DFT results

crystal & space group & system & method & result & lab value \\
\hline
BaGeSiS4 & P21/m, no. 11 & - & r2SCAN and r2SCAN+rVV10 & static dielectric constant 10.1 & - \\
La5GaSe8 & I-4, no. 82 & - & HSE06 + SOC & thermopower S (undoped, T = 900 K) 74 μV/K & - \\
Ba3V2Se8 & R-3m & - & HSE06 + SOC & intrinsic Seebeck coefficient at 900 K with DOS scattering 830 μV/K & - \\
BaRuIrGe2 & I-4m2 & - & r²SCAN & reflectivity for light of wavelength 450 nm 39 %; reflectivity for light of wavelength 550 nm 42 %; reflectivity for light of wavelength 633 nm 41 %; reflectivity for light of wavelength 650 nm 41 % & - \\
Na8SnSb4 & Fd-3m, no. 227 & 119Sn Mössbauer spectrum & r2SCAN+rVV10 & δIS (Sn, rel. to CaSnO3 or SnO2) 1.77 mm/s; Sn quadrupole splitting 0.00 mm/s & - \\
Hf3GeO8 (112) surface & I-42m, no. 121 & top layer 2 O, then O, from the bulk band edges & HSE06 & conduction band minimum below the vacuum level 2.21 eV & - \\
Hf6NbN7 & R3m, no. 160 & - & r²SCAN & calculated energy gap 0.00 eV & - \\
TaVRuAl (110) surface & F-43m, no. 216 & slab thickness = 8.7 Å & r²SCAN & calculated energy gap 0.00 eV & - \\
ZnRu2O5 & Cc, no. 9 & - & r²SCAN & density ρ 6.73 g cm⁻³; energy relative to competing phases 89 meV per atom; cohesive energy Ec 4.75 eV atom⁻¹ & - \\
C6H8F5NS & P-1, no. 2 & - & r2SCAN+rVV10 & average volume per atom 9.7 Å3/atom & volume 10.81 Å³/atom (153 K, diffraction) \\
Fe5Pt & P-3m1, no. 164 & double counting: fixed, bands: pbesol, kelvin: 600 & PBEsol+DMFT at 600 K with a fixed double counting & spectral weight on magnetic ions normalised to the total at the poorer edge of the DMFT energy gap, assigned 0 if there is no gap or a broad band sets it 0.00 %; average long-lived magnetic moment of the Fe atoms from DMFT 2.23 Bohr magnetons & - \\
CdHg2Zn2Se5 & I-4m2 & - & GGA-PBEsol & Voigt–Reuss–Hill shear modulus 18.55 GPa; Young's modulus E in the Hill approximation 50.15 GPa; C11 85.56 GPa; C12 33.30 GPa; C13 49.41 GPa; C33 72.73 GPa & - \\
RbTlSn2Br6 & C2/c, no. 15 & - & r2SCAN+rVV10 & EFG Vzz (Rb) 2.93 ×10²¹ V/m²; quadrupole asymmetry parameter for rubidium 0.05; absolute value of the nuclear quadrupole coupling constant of rubidium 9.45 MHz; maximum rubidium nuclear quadrupole resonance (NQR) frequency 4.73 MHz; EFG Vzz (Tl) -6.62 ×10²¹ V/m²; quadrupole asymmetry parameter for thallium 0.69 & - \\
bismuth oxychloride monolayer in contact with bismuth (0001) & - & - & r2SCAN+rVV10 & unrelaxed work of adhesion 0.267 J/m2; interface distance d 2.955 Å; contact work function 4.137 eV; E_vac(with sheet) − E_vac(without sheet) 0.338 eV & - \\
KCe3S6 & P21/m, no. 11 & - & r2SCAN+rVV10 & occupied S 3p band centre relative to EF -2.44 eV & - \\
LaIrSbO6 & P312, no. 149 & - & r²SCAN & E_form -1.98 eV atom⁻¹ & - \\